Calculated properties

According to DFT (LDA), germanium diphosphide (P4̄2₁m, tetragonal) has a mass density of 3.93 g/cm³.
According to DFT-r2SCAN, Zr₅CuPb₃ (P6₃/mcm, hexagonal) has a mass density of 9.64 g/cm³, a formation energy with respect to competing phases of -43 meV per atom, a cohesive energy of 4.93 eV/atom and a total density of states (TDOS) at EF of 0.68 per eV per atom.
Measurements on Ag2CrO4 (orthorhombic, Pnma) find a band gap of 1.69 eV (powder, 300 K, UV-vis diffuse reflectance). According to r2SCAN+rVV10, disilver chromate (Fddd, orthorhombic) has a theoretical band gap of 0.65 eV.
According to DFT-r2SCAN, Ca2PF (Pmmn) has a theoretical band gap of 1.44 eV.
At the r2SCAN+rVV10 level, LiCdSb (F4̄3m, cubic) shows a magnetic moment per atom of 0.00 Bohr magnetons per atom.
Measurements on In0.5Ga0.5N (alloy, wurtzite, P63mc) find a band gap of 1.75 eV (film, 295 K, optical absorption). At the HSE06@PBE level, ordered In₀.₅Ga₀.₅N (P4̄m2, tetragonal) (uniaxial [001] strain of -2.4%) shows a theoretical direct gap Eg,dir of 1.424 eV.
At the DFT-HSE06 level, BaHI (P-6m2) shows a theoretical minimum direct energy gap of 4.63 eV.
According to DFT-r2SCAN, Li₂CaTl (Fm3̄m, cubic) has an E_form of -0.30 eV/atom.
At the rev-vdW-DF2 level, BiMgI₂ (R3̄m, rhombohedral) shows a mass density of 5.58 g/cm³.
According to DFT-PBEsol, Al2BAs3 (I-4m2) has a softest optical mode frequency at q = 0 (negative if unstable) of 79.84 cm⁻¹, an isotropic average of the lattice thermal conductivity tensor at 300 K of 40.19 W/(m K), a phonon thermal conductivity κph in the plane normal to c at 300 K of 46.83 W/(m K) and a Tr(κL)/3 at 300 K with zero isotopic mass variance of 40.54 W/(m K).
At the r2SCAN+rVV10 level, K₂ZnSiS₄ (C2, monoclinic) shows a magnetic moment per atom of 0.00 Bohr magnetons per atom.
At the DFT-PBEsol level, HfSnS₄ (I4̄, tetragonal) shows a direction-averaged n(0) of 2.411.
When MgGeO3 (ilmenite, R-3) at ambient pressure is measured, the bulk modulus is 187 GPa (cubic-anvil XRD). At the PET-OMAD-S (machine-learned potential) level, ilmenite-type magnesium metagermanate (R3̄, rhombohedral) (at p = 4 GPa) shows a bulk modulus B0 of 192 GPa.
According to DFT-r2SCAN, RaBaMn₄P₄ (P4/mmm, tetragonal) has a magnetic moment per atom of 0.00 Bohr magnetons per atom.
According to PBEsol with the coupling to phonons, YRe₂ (Fd3̄m, cubic) has a linear specific heat coefficient of 11.35 mJ/(mol K²).
According to DFT-r2SCAN, Rb3Fe2S4 (P21/m) has an E_form of -1.08 eV/atom.
According to DFT (LDA), Hf2CN (P4/mmm) has a volume per atom of 11.6 Å^3/atom.
At the r2SCAN+rVV10 level, K₂NiO₂ (I4/mmm, tetragonal) shows a mass density of 2.92 g/cm³, a formation energy with respect to competing phases of -18 meV per atom and a cohesive energy of 3.84 eV/atom.
At the DFT-PBE level, FeSnSe₂ (P3̄m1, trigonal) shows a maximum local moment m_max of 2.71 μ_B, a magnetization of 0.00 T and a FM stabilisation energy against the most favourable competing order of -192 meV per magnetic atom.
In the lab, SrO (Fm-3m) shows a longitudinal speed of sound of 5.771 km/s (rock salt, single crystal, 298 K, Hill average from single-crystal constants, ultrasonic pulse), a transverse speed of sound of 3.423 km/s (rock salt, single crystal, 298 K, Hill average from single-crystal constants, ultrasonic pulse) and a Debye temperature of 438.1 K (rock salt, 298 K, from elastic constants, Hill average of single-crystal elastic constants, ultrasonic pulse). According to DFT-r2SCAN, NaCl-type strontium monoxide has a longitudinal wave velocity of the polycrystalline aggregate of 5.907 km s⁻¹, a polycrystalline transverse sound velocity of 3.477 km s⁻¹ and a Debye characteristic temperature from elastic data of 443.8 K.
According to DFT-r2SCAN, SrOs₂Al₂B (P4/mmm, tetragonal) has a magnetic moment per atom of 0.00 Bohr magnetons per atom.
At the a study of an altermagnet's splitting in HSE06 (with r2SCAN's k-mesh correction) level, Co₂Ge₃Se₈ (I4̄, tetragonal) shows a HSE06-calculated average altermagnetic (AM) splitting of opposite-spin bands of 0.079 eV.
According to r2SCAN+rVV10, KH₂F₃ (P3₁21, trigonal) has a theoretical band gap of 7.73 eV.
According to DFT-r2SCAN, Li3Ru4O9 (C2/m) has a volume per atom of 10.0 Å^3/atom.